Task: estimate the r²SCAN+rVV10 with HSE06 band edges result for a film of Nb$_3$Te(110) on Ta$_2$O$_5$(100) (remark: this method failed a lab check: a barrier's change between two metals on one substrate).
Answer: electron barrier 0.312 eV and hole barrier 4.37 eV

Task: estimate the r2SCAN result for CoLaCa$_2$Sr [P4/mmm].
Answer: interband ε2 (3 eV) 6.9 and interband ε2 (5 eV) 2.3

Q: What does r²SCAN+rVV10 give for LaS(100)/Hf$_2$S(0001)?
A: The work of separation is 2.63 J/m², the shortest distance across is 2.74 Å and the contact potential is -4.01 eV.

Measurements on RbAuI4O12 (C2) find a band gap of 2.5 eV.
Q: What does HSE06 give for RbAuI$_4$O$_{12}$ [C2]?
A: The calculated least direct gap is 3.75 eV, the calculated band gap with spin-orbit coupling is 3.77 eV and the calculated least direct gap with spin-orbit coupling is 3.79 eV.